L10 MnGa(101) surface in No. 123; r2SCAN meta-GGA; work function 4.54 eV
Ni8GeSi7(10-1) surface in No. 2, spin polarisation off; r2SCAN meta-GGA; work function 4.64 eV
Zr6SnBi2(10-10) surface in No. 189, Zr termination above Bi; r2SCAN meta-GGA; work function 3.64 eV
Ti8C4O3(110) surface in No. 12, half a layer of Ti termination above C2O2, 4 Ti and C2O; r2SCAN meta-GGA; work function 3.56 eV
VSe2 in Cmce, sheet, 4 layers; v2-sregTM; work function 5.50 eV; vs experiment: VSe2 (P-3m1): work function 5 eV (film, 1 layer, 300 K, synchrotron photoemission)
Tb16B4Br23(11-1) surface in No. 12, Br (out of 3 Br) termination above Br, Br, Tb, 2 Br (out of 3 Br) and Tb; r2SCAN+rVV10; work function 3.88 eV
PbSi3(110) surface in No. 115; r2SCAN meta-GGA; work function 4.43 eV
TbAuGe in P63mc, (10-10) surface, ending in AuGe over 2 Tb; r2SCAN meta-GGA; work function 4.52 eV
Ru5Al4Ge(100) surface in No. 123, 5 Ru termination above Al4Ge; r2SCAN meta-GGA; work function 4.20 eV
Sc2AsSe(10-11) surface in No. 194, Sc termination above As; r2SCAN meta-GGA; work function 2.83 eV
Pt3Al in Pm-3m, (110) surface, ending in half a plane of Pt over PtAl; r2SCAN meta-GGA; work function 4.82 eV
MnAl5(11-20) surface in No. 167; r2SCAN meta-GGA; work function 4.15 eV